compound & space group & lab value & theory & result \\
\hline
C1 Ta2 Te2 & R-3m, No. 166 & - & r²SCAN+rVV10 & energy above hull 9 meV/atom; cohesive energy 6.43 eV/atom; states at Fermi level 0.21 per eV per atom; unenhanced Sommerfeld coefficient 2.50 mJ/(mol K²); density 10.38 g/cm³; formation energy with spin-orbit coupling -0.543 eV/atom \\
Al2 Eu1 Se4 & Cccm, No. 66 & - & r²SCAN+rVV10 & isochoric heat capacity (50 K) 60.9 J/(mol K); isochoric heat capacity (100 K) 107.8 J/(mol K); isochoric heat capacity (200 K) 147.0 J/(mol K); isochoric heat capacity (298 K) 160.3 J/(mol K); isochoric heat capacity (600 K) 170.8 J/(mol K); isochoric heat capacity (1000 K) 172.9 J/(mol K) \\
Al2 Cu1 Nb1 & P4/mmm, No. 123 & - & PET-OMAD-S (machine-learned potential) & lowest optical phonon at the zone centre (negative if imaginary) 128.8 cm⁻¹; mean linear thermal expansion coefficient at 300 K 13.45 10⁻⁶/K; thermal expansion coefficient across the c axis at 300 K 11.64 10⁻⁶/K; thermal expansion coefficient along the c axis at 300 K 17.06 10⁻⁶/K; mean Grüneisen parameter at 300 K 2.082; heat capacity at constant pressure at 300 K 92.44 J/(mol K) \\
Cl9 Cs3 Mg2 Tl1 & P-3m1, No. 164 & - & r²SCAN+rVV10 & energy above hull 50 meV/atom; cohesive energy 3.40 eV/atom; states at Fermi level 0.23 per eV per atom; unenhanced Sommerfeld coefficient 8.2 mJ/(mol K²); density 3.85 g/cm³; formation energy with spin-orbit coupling -2.053 eV/atom \\
Ba2 Mn1 S4 & Pnma, No. 62 & - & r²SCAN+rVV10 & energy above hull 61 meV/atom; cohesive energy 4.61 eV/atom; states at Fermi level 0.25 per eV per atom; unenhanced Sommerfeld coefficient 4.06 mJ/(mol K²); density 4.25 g/cm³ \\
lithium monophosphide (LiP) & P2$_{1}$/c, No. 14 & - & r2SCAN meta-GGA & isochoric heat capacity (50 K) 5.8 J/(mol K); isochoric heat capacity (100 K) 19.6 J/(mol K); isochoric heat capacity (200 K) 36.6 J/(mol K); isochoric heat capacity (298 K) 43.0 J/(mol K); isochoric heat capacity (600 K) 48.0 J/(mol K); isochoric heat capacity (1000 K) 49.2 J/(mol K) \\
Pd2AuGe4 & R-3m & - & r2SCAN meta-GGA & energy above hull 109 meV/atom; cohesive energy 4.01 eV/atom; states at Fermi level 0.34 per eV per atom; unenhanced Sommerfeld coefficient 5.67 mJ/(mol K²); density 9.14 g/cm³; formation energy with spin-orbit coupling -0.134 eV/atom \\
Au1 Pd3 Sr6 & P2$_{1}$/m, No. 11 & - & r2SCAN meta-GGA & energy above hull 55 meV/atom; cohesive energy 3.17 eV/atom; states at Fermi level 0.47 per eV per atom; unenhanced Sommerfeld coefficient 11.0 mJ/(mol K²); density 5.08 g/cm³; formation energy with spin-orbit coupling -0.517 eV/atom \\
LiRuIrSi & F-43m & - & r2SCAN meta-GGA & energy above hull 30 meV/atom; cohesive energy 5.47 eV/atom; states at Fermi level 0.70 per eV per atom; unenhanced Sommerfeld coefficient 6.60 mJ/(mol K²); density 11.39 g/cm³; formation energy with spin-orbit coupling -0.546 eV/atom \\
Mo2 Pt1 W1 & P4$_{2}$/mmc, No. 131 & - & PBEsol+DMFT & electronic heat capacity coefficient γ 9.944 mJ/(mol K²) \\
Ni3 Rh1 Si8 & Pm-3m, No. 221 & - & DFT (PBEsol) & mean linear thermal expansion coefficient at 300 K 8.751 10⁻⁶/K; mean Grüneisen parameter at 300 K 1.675; heat capacity at constant pressure at 300 K 261.6 J/(mol K); entropy at 298.15 K 258.6 J/(mol K) \\
Ag2TeSe3 & Cc & - & r²SCAN+rVV10 & energy above hull 4 meV/atom; cohesive energy 2.90 eV/atom; states at Fermi level 0.06 per eV per atom; unenhanced Sommerfeld coefficient 0.84 mJ/(mol K²); density 7.05 g/cm³; formation energy with spin-orbit coupling -0.071 eV/atom \\
Ni2 Si2 Tm1 & I4/mmm, No. 139 & - & r2SCAN meta-GGA & energy above hull 0.0 meV/atom; states at Fermi level 0.60 per eV per atom; unenhanced Sommerfeld coefficient 7.00 mJ/(mol K²); density 7.89 g/cm³ \\
Cu4 Ga2 Li3 & P-3m1, No. 164 & - & r2SCAN meta-GGA & energy above hull 24 meV/atom; cohesive energy 3.07 eV/atom; states at Fermi level 0.28 per eV per atom; unenhanced Sommerfeld coefficient 5.94 mJ/(mol K²); density 6.09 g/cm³ \\
aluminium diboride (AlB2) & P6/mmm, No. 191 & heat capacity = 43.64 J/(mol K) (AlB2 type) & r2SCAN meta-GGA & isochoric heat capacity (50 K) 1.8 J/(mol K); isochoric heat capacity (100 K) 12.0 J/(mol K); isochoric heat capacity (200 K) 33.3 J/(mol K); isochoric heat capacity (298 K) 47.1 J/(mol K); isochoric heat capacity (600 K) 64.8 J/(mol K); isochoric heat capacity (1000 K) 70.8 J/(mol K) \\
tetragonal spinel manganomanganic oxide (Mn3O4) & - & heat capacity = 139.7 J/(mol K) (298.15 K, evaluated table of thermochemical data) & r²SCAN+U & isochoric heat capacity (50 K) 15.4 J/(mol K); isochoric heat capacity (100 K) 50.4 J/(mol K); isochoric heat capacity (200 K) 105.7 J/(mol K); isochoric heat capacity (298 K) 134.4 J/(mol K); isochoric heat capacity (600 K) 162.4 J/(mol K); isochoric heat capacity (1000 K) 170.1 J/(mol K) \\